Calculated properties

[HSE06] Zn4NaAs3 (R-3m), -0.8% strain applied along the [11-20] axis: cell length c = 33.01 Å, ρ_calc = 5.159 g/cm^3, average nearest-neighbor distance ⟨dNN⟩ = 2.551 Å, distance from zinc to the closest atom in its first coordination shell = 2.445 Å, longest Zn–neighbour distance in the first coordination sphere = 2.634 Å, ⟨ε⊥⟩ = 0.197 % [experiment: unstrained Zn4NaAs3 (R-3m): a = 4.169, c = 32.86 Å (200 K, diffraction)]
[r2SCAN] BeBa2N2 (I4/mmm), -1.5% strain applied along the [100] axis: cell length c = 12.19 Å, ρ_calc = 5.105 g/cm^3, average nearest-neighbor distance ⟨dNN⟩ = 2.013 Å, distance from nitrogen to the closest atom in its first coordination shell = 1.542 Å, longest N–neighbour distance in the first coordination sphere = 1.542 Å, ⟨ε⊥⟩ = 0.334 %
[r2SCAN] IrNb (P4/mmm), -0.5% strain applied along the [100] axis: cell length c = 3.877 Å, ρ_calc = 14.98 g/cm^3, average nearest-neighbor distance ⟨dNN⟩ = 2.799 Å, distance from iridium to the closest atom in its first coordination shell = 2.799 Å, longest Ir–neighbour distance in the first coordination sphere = 2.864 Å, ⟨ε⊥⟩ = 0.130 % [experiment: unstrained IrNb (L1_0, P4/mmm): density = 15.2 g/cm³; unstrained IrNb (P4/mmm): a = 2.848, c = 3.859 Å (diffraction)]
[HSE06] ordered Ca2NCl0.5I0.5 (P-6m2), -3% strain applied along the [11-20] axis: cell length c = 13.99 Å, ρ_calc = 3.542 g/cm^3, average nearest-neighbor distance ⟨dNN⟩ = 2.599 Å, distance from calcium to the closest atom in its first coordination shell = 2.425 Å, longest Ca–neighbour distance in the first coordination sphere = 2.495 Å, ⟨ε⊥⟩ = 0.649 %
[r2SCAN] ordered In0.5Al0.5P (P-4m2), ε_biax = +1.5% in the (100) plane: cell length c = 11.57 Å, ρ_calc = 3.602 g/cm^3, average nearest-neighbor distance ⟨dNN⟩ = 2.458 Å, distance from indium to the closest atom in its first coordination shell = 2.540 Å, longest In–neighbour distance in the first coordination sphere = 2.562 Å, εzz (z normal to the (100) plane) = -0.916 %
[r2SCAN] SnAgF6 (P-1), ε_biax = +1.5% in the (001) plane: cell length c = 5.647 Å, ρ_calc = 4.741 g/cm^3, average nearest-neighbor distance ⟨dNN⟩ = 1.991 Å, distance from tin to the closest atom in its first coordination shell = 1.934 Å, longest Sn–neighbour distance in the first coordination sphere = 2.002 Å, εzz (z normal to the (001) plane) = -1.139 % [experiment: SnAgF6 (P-1): a = 5.204, b = 5.253, c = 5.632 Å (powder, on the paper's own axes)]
[r2SCAN] Hf2Rh2Zn (Immm) (remark: doubtful: two programs disagree under PBEsol): cell length c = 7.413 Å
[HSE06] Bi2SrO6 (P-31m), ε_biax = +3% in the (10-10) plane: cell length c = 5.554 Å, ρ_calc = 6.712 g/cm^3, average nearest-neighbor distance ⟨dNN⟩ = 2.149 Å, distance from strontium to the closest atom in its first coordination shell = 2.605 Å, longest Sr–neighbour distance in the first coordination sphere = 2.677 Å, εzz (z normal to the (10-10) plane) = -2.160 % [experiment: unstrained Bi2SrO6 (P-31m): a = 5.541, c = 5.34 Å (diffraction)]
[r2SCAN] Zn2Ag2Sr3P4 (P-3m1), ε_biax = +2.4% in the (10-10) plane: cell length c = 15.76 Å, ρ_calc = 4.800 g/cm^3, average nearest-neighbor distance ⟨dNN⟩ = 2.669 Å, distance from silver to the closest atom in its first coordination shell = 2.478 Å, longest Ag–neighbour distance in the first coordination sphere = 2.497 Å, εzz (z normal to the (10-10) plane) = -1.338 %
[r2SCAN] Ti3C2As (P63/mmc), ε_biax = -2% in the (10-10) plane: cell length c = 16.58 Å, ρ_calc = 5.628 g/cm^3, average nearest-neighbor distance ⟨dNN⟩ = 2.192 Å, distance from titanium to the closest atom in its first coordination shell = 2.095 Å, longest Ti–neighbour distance in the first coordination sphere = 2.244 Å, εzz (z normal to the (10-10) plane) = 1.915 %
[PBE] CoCO3 (R-3c): cell length c = 15.039 Å [experiment: a = 4.662, c = 14.955 Å (powder, X-ray diffraction)]